crystal; symmetry; case; theory; remark; result; expt.
AgScBaSe3; P21/m; +1.6% biaxial strain in (001), no Poisson relaxation; LDA; -; calculated E_g 0.66 eV; -
delafossite CuLaO2; R-3m; -; HSE06; -; cell volume per atom 18.1 Å3/atom; volume = 18.10 Å³/atom (diffraction)
PtSr2H4; I4/mmm; -; PET-OMAD-S (machine-learned potential); -; "G_VRH 26.10 GPa; modulus of elasticity (Hill average) 65.44 GPa; stiffness matrix element C11 90.43 GPa; stiffness matrix element C12 23.60 GPa; stiffness matrix element C13 19.43 GPa; stiffness matrix element C33 92.79 GPa"; -
MnCuBi2S5; Cmc21; -; r2SCAN; -; electronic DOS at the Fermi energy 0.25 per eV per atom; -
langasite-type SnGa5La3O14; -; biaxially strained by -2% in the (0001) plane; r2SCAN; -; conduction-band effective mass 0.42 m₀; -
GaRhMnCr; F-43m; -; r2SCAN; -; magnetization M 0.26 μ_B/atom; -
hexagonal Ti(0001) on orthorhombic PbO(100); -; -; r²SCAN+rVV10; this method failed a lab check: work of separation; ideal work of separation 1.30 J/m2; -
ZrS; P4/nmm; Fe substituting for Zr, 1 in 16; r2SCAN; doubtful: the cells may differ in a second way, such as a distortion that only some of them made, so their differences needn't come from the stated change; substitutional energy 2.01 eV; -
ZnTi3Zr; Cmcm; -; r2SCAN; -; calculated E_g 0.00 eV; -
CdZn2HgSe3Te; Cm; -; r²SCANh; -; calculated E_g 0.86 eV; -
AlCuPdZr; P63mc; -; r2SCAN; -; "elastic stiffness constant C11 228 GPa; elastic stiffness constant C12 113 GPa; elastic stiffness constant C13 92.6 GPa; elastic stiffness constant C33 255 GPa; elastic stiffness constant C44 52.8 GPa"; -
olivine MnMgGeO4; -; -; r²SCAN+U; -; formation energy from the elements -2.33 eV per atom; -
Ti2As; P-62m; -; HSE06; -; calculated E_g 0.00 eV; -
Ba8P5I; I-4; -; r²SCAN+rVV10; -; "m*_DOS (electrons) 0.68 m₀; effective conduction band density of states (300 K) 1.4e+19 cm^-3; energy difference between the first and second conduction bands 0.03 eV; effective mass of holes 1.1 m₀; m_dh* 1.1 m₀; 300 K effective density of valence-band states N_V 2.9e+19 cm^-3"; -
Sn2Te5; C2/m; -; r2SCAN; -; formation energy from the elements -0.10 eV per atom; -
orthorhombic BaTiO3(010)/orthorhombic Al2TiO5(010) heterointerface; -; -; r²SCAN+rVV10 with HSE06 band edges; -; "barrier height for holes going from BaTiO3 to Al2TiO5 0.395 eV; barrier height for electrons going from Al2TiO5 to BaTiO3 -0.811 eV"; -
Al11Co; P-3m1; point defect Pt_Co, substituted fraction x = 1/4; r2SCAN; doubtful; total spin moment per cell 2.7 Bohr magnetons; -
ordered V2Sn0.5Si0.5C; P-6m2; -; r2SCAN; -; "d_NN(V–C) 2.03 angstrom; d_NN(V–Si) 2.53 angstrom; d_NN(V–Sn) 2.85 angstrom"; -
HfGdF7; P21; -; r2SCAN; -; "m*_DOS (electrons) 45 m₀; effective conduction band density of states (300 K) 7.7e+21 cm^-3; ΔE to next CB (same spin) 0.00 eV; effective mass of holes 48 m₀; m_dh* 21 m₀; 300 K effective density of valence-band states N_V 2.4e+21 cm^-3"; -
Nb2O5; Pbam; no spin; r2SCAN; -; calculated E_g 2.12 eV; Nb2O5 (phase not stated): band gap = 3.41 eV
MnZnLa2O6; R-3; -; r²SCAN+U; -; "mean Bader charge on lanthanum atoms 2.16 e; mean Bader charge on zinc atoms 1.39 e; mean Bader charge on manganese atoms 1.98 e; mean Bader charge on oxygen atoms -1.28 e"; -
ZrO2 (zirconium oxide); Pbcn; -; r2SCAN; -; formation energy from the elements -3.70 eV per atom; ZrO2 (phase not stated): formation enthalpy = -260 kcal/mol
Cs3Sr2PaS6; C2/m; at 300 K; r²SCAN+rVV10; -; "κ_L along a 2.0 W m⁻¹ K⁻¹; lattice thermal conductivity along the b axis 1.7 W m⁻¹ K⁻¹; lattice thermal conductivity along [001] 1.7 W m⁻¹ K⁻¹"; -
VSe2H; -; sheet, parallel-stacked bilayer, Se on top of Se; HISS; -; electron affinity 4.06 eV; -
FeW(PO4)2; P21/m; -; r²SCAN+U; -; elastic stiffness constant C46 4.3 GPa; -
SnBr2O3S2; P3121; -; LDA; -; formation energy from the elements -1.04 eV per atom; -
RbNa3Ag2Sb2; Pm; -; r²SCAN+rVV10; -; "energy above hull (E_hull) 40 meV atom⁻¹; cohesion energy 2.41 eV per atom; theoretical density 4.42 g/cm^3; spin-orbit-corrected formation energy per atom -0.393 eV per atom"; -
GaSiO5B; P-1; -; r2SCAN; -; cell volume per atom 11.7 Å3/atom; -
Al5Cu; P4/mmm; -; r2SCAN; -; "elastic shear modulus 41.5 GPa; tensile modulus 110 GPa; Poisson ratio (ν) 0.32; theoretical density 3.65 g/cm^3; bulk modulus of elasticity 103 GPa; Ranganathan–Ostoja-Starzewski anisotropy index 0.13"; -
ThLa2CaN4; I4/mmm; -; r2SCAN; -; "energy above hull (E_hull) 15 meV atom⁻¹; cohesion energy 5.95 eV per atom; theoretical density 7.08 g/cm^3; spin-orbit-corrected formation energy per atom -1.573 eV per atom"; -
Sr3Ni4Sb4; I-42m; neutral Ni vacancy, 33-atom cell, from the pure elements; r2SCAN; -; formation enthalpy 0.27 eV; -
Rb2NaFeOF5; I4mm; -; HSE06; -; calculated smallest valence-to-conduction band separation at the same k-point 3.69 eV; -